We ran DFT (r2SCAN) on La2Pt6GeB (I4mm) and found that its single-crystal elastic constant C11 is 209 GPa, its single-crystal elastic constant C12 is 116 GPa, its single-crystal elastic constant C13 is 125 GPa, its single-crystal elastic constant C33 is 234 GPa, its single-crystal elastic constant C44 is 54.3 GPa and its single-crystal elastic constant C66 is 49.9 GPa.

When the Ba-Ca compound Ba₆Ca₇ (C2/m) is calculated with DFT-PBEsol, the mean formation energy of a set of vacancies is 0.87 eV.

When the yttrium copper magnesium sulfide Y₂Cu₂MgS₅ (C2/c) is calculated with r²SCAN+rVV10, the formation energy per atom is -1.61 eV per atom.

Measurements on YFe2 (Fd-3m) find a saturation moment per atom of 0.9333 μB. We ran HSE06+D3 on C15 YFe2 (Fd-3m) and found that its net magnetic moment μ is 1.29 μB/atom.

We ran hybrid DFT (HSE06) on AgVSe2 (Pbcm) and found that its theoretical lowest direct bandgap is 1.39 eV.

When the calcium lead cadmium chloride CaPbCdCl₆ (P3̄1c) is calculated with r²SCAN+rVV10, the volume is 27.8 Å³ per atom.

When the barium strontium lead selenide Ba₂SrPbSe₄ (P2/m) is calculated with hybrid DFT (HSE06), the theoretical bandgap energy is 2.83 eV.

When SrSeO4 (I41/amd) is calculated with DFT (r2SCAN), the wavenumber of the lowest-lying optical phonon at the Brillouin zone centre (negative if imaginary) is 64.47 cm-1, the mean κ_lat (T = 300 K) is 4.951 W/(m·K), the κph(300 K) perpendicular to the c axis is 3.734 W/(m·K), the κL along the c axis at room temperature is 7.384 W/(m·K) and the mean phonon thermal conductivity κph at room temperature, excluding phonon-isotope scattering is 4.987 W/(m·K).

We ran r²SCAN+rVV10 on C7H6ClNO (P21/c) and found that its effective electron mass along a* is 4.5 m_e, its electron effective mass along b is 31 m_e and its electron effective mass along c is 36 m_e.

When the sodium strontium lead chloride Na₂SrPbCl₆ (R3) is calculated with r²SCAN+rVV10 shifted to the HSE06 gap, the static refractive index n(0) is 1.75, the clamped-ion dielectric permittivity ε(∞) is 3.06, the refractive index n (λ = 589 nm) is 1.78, the static electronic birefringence is 0.020, the Δn at 589 nm is 0.022 and the νd is 30.

When OS₈W₃ (Cmmm) (at 8 GPa) is calculated with hybrid DFT (HSE06), the density of states N(E) averaged over approximately EF ± 0.4 eV is 0.348 states/eV per atom.

We ran DFT (r2SCAN) on the hafnium zirconium nitride Hf₃ZrN (Cm) and found that its compression modulus is 137 GPa.

We ran r²SCAN shifted to the HSE06 gap on the strontium samarium uranium nitride Sr₃Sm₂UN₆ (C2/m) (remark: 4f levels left out) and found that its theoretical blueshift of the absorption onset from the bandgap is 0.06 eV, its direct absorption onset at α = 10 μm⁻¹ is 2.37 eV, its direct optical absorption coefficient α at λ = 589 nm is 0.00 per μm and its maximum theoretical PV efficiency for a 0.5-micrometer-thick absorber (direct absorption only) is 17.4 %.

We ran hybrid DFT (HSE06) on a Hᵢ center in AgCuHgS₄Si (I4̄) (remark: further charges may be stable) and found that its (+/-) defect level above the top of the valence band is 1.44 eV and its (+/-) defect level below the bottom of the conduction band is 0.02 eV.

We ran r²SCAN with HSE06 band edges on largely disordered Zr₃Pb/a-ZrO₂, with 4.5 interfacial O atoms per nm² (remark: a learned potential made the glass; doubtful) and found that its ΦBp is 4.296 eV.

When a C_{Sb} center in LaSbSrTe (R3m) is calculated with r²SCAN+rVV10 with HSE06 band edges (remark: further charges may be stable), the PL FWHM (300 K, electron capture, initial charge 0) is 0.31 eV.

We ran MACE-MPA-0+D3(BJ) (machine-learned potential) on a two-dimensional crystal of Br₂NbO (P1̄) (2-layer slab) (remark: doubtful) and found that its cleavage energy Ecl is 0.28 J/m2.

We ran DFT (r2SCAN) on a (100) slab of Ca-La-Ag compound CaLa₂Ag₃ (P4/mmm) (outermost layer 3 Ag, subsurface CaLa₂) and found that its vacuum work function is 3.95 eV.

When the silver lead ruthenium chloride Ag₂PbRuCl₈ (P1̄) is calculated with r²SCAN+rVV10, the modulus of the Ru atomic spin moment with SO coupling is 1.10 Bohr magnetons.

When Sb₂SiSr₅ (Pnma) is calculated with hybrid DFT (HSE06), the theoretical lowest direct bandgap is 0.93 eV, the theoretical band gap with SOC is 0.89 eV and the theoretical minimum vertical band gap in the presence of SOC is 0.89 eV.

We ran r²SCAN+rVV10 on CsHgPo (Immm) and found that its percentage of solar radiation absorbed by an opaque slab is 71 %, its VLT (10 nm film) is 56 %, its width of the hyperbolic frequency range is 0.00 eV and its interband ε2 averaged over 800–2500 nm is 4.1.

We ran DFT (r2SCAN) on the niobium vanadium silicide NbVSi (Pnma) and found that its single-crystal elastic constant C11 is 364 GPa, its single-crystal elastic constant C12 is 177 GPa, its single-crystal elastic constant C13 is 102 GPa, its single-crystal elastic constant C22 is 293 GPa, its single-crystal elastic constant C23 is 126 GPa and its single-crystal elastic constant C33 is 403 GPa.

When the Sc-Ta-Ru compound ScTa₄Ru₅ (P4/mmm) is calculated with DFT (r2SCAN), the λ at the reflectance dip is 720 nm and the dip reflectance is 46 %.

When the titanium tin fluoride TiSn₆F₁₆ (C2/c) is calculated with r²SCAN+rVV10, the out-of-plane hole effective mass (⊥ ab) is 2.2 m_e, the effective hole mass parallel to a is 3.3 m_e and the b-axis hole mass mh,b is 16 m_e.